Calculated properties

* Li4Sn3S8 (space group R-3m), (0001) surface: DFT (r2SCAN) valence band maximum below the vacuum level 4.81 eV
* triclinic C16H13BrN2O2 (space group No. 2): r²SCAN+rVV10 conduction-band effective mass 14.00 m_e
* orthorhombic Cd3HgO4 (space group No. 47), under uniaxial strain of +1.5% in the [010] direction: DFT (PBEsol) lowest zone-center optical phonon frequency (negative if imaginary) 72.22 cm⁻¹
* 9R Li (space group R-3m): DFT (r2SCAN) volume per atom 20.4 Å³ per atom; vs measured: volume 21.06 Å³/atom (20 K, diffraction)
* SrCaZnAs2 (space group Cmc21): r²SCAN+rVV10 elastic stiffness constant C11 123 GPa, elastic stiffness constant C12 39.2 GPa, elastic stiffness constant C13 29.0 GPa, elastic stiffness constant C22 93.9 GPa, elastic stiffness constant C23 34.5 GPa, elastic stiffness constant C33 59.8 GPa
* hexagonal GaSr6N5 (space group No. 193), absolute temperature 600 K: DFT (r2SCAN) phononic part of the thermal conductivity 1.8 W/(m K), κL (isotopically pure) 1.8 W/(m K), phonon thermal conductivity for a grain size of 100 nm 1.6 W/(m K), thermal diffusivity due to phonons 0.95 mm²/s, isochoric heat capacity per unit volume 1.92 MJ/(m³ K), anharmonic phonon linewidth as a percentage of phonon frequency (weighted by heat capacity) 6.7
* Ti8C3N (space group P63mc): DFT (r2SCAN) ΔHf -0.89 eV atom⁻¹
* tetragonal Zr2MgSc (space group No. 99): DFT (r2SCAN) imaginary part of the interband dielectric function at 3 eV 12, imaginary part of the interband dielectric function at 5 eV 5.7
* monoclinic SnNa2S2F2 (space group No. 12): DFT (r2SCAN) ΔHf -1.87 eV atom⁻¹
* In4AlSb5 (space group I-4m2): DFT (r2SCAN) (remark: without LO-TO splitting) top zone-centre optical mode 305 cm⁻¹
* rhombohedral SnLa2CaO6 (space group No. 148): DFT (r2SCAN) La quadrupolar coupling constant CQ (absolute value) 101 MHz, highest pure quadrupole resonance frequency of lanthanum 21.7 MHz, electric field gradient (EFG) Vzz at tin nuclei -0.98 ×10²¹ V/m², tin electric field gradient (EFG) asymmetry parameter 0.00, electric field gradient (EFG) Vzz at oxygen nuclei 3.76 ×10²¹ V/m², oxygen electric field gradient (EFG) asymmetry parameter 0.87
* zircon-type TaBO4: DFT (r2SCAN) static relative permittivity 14.3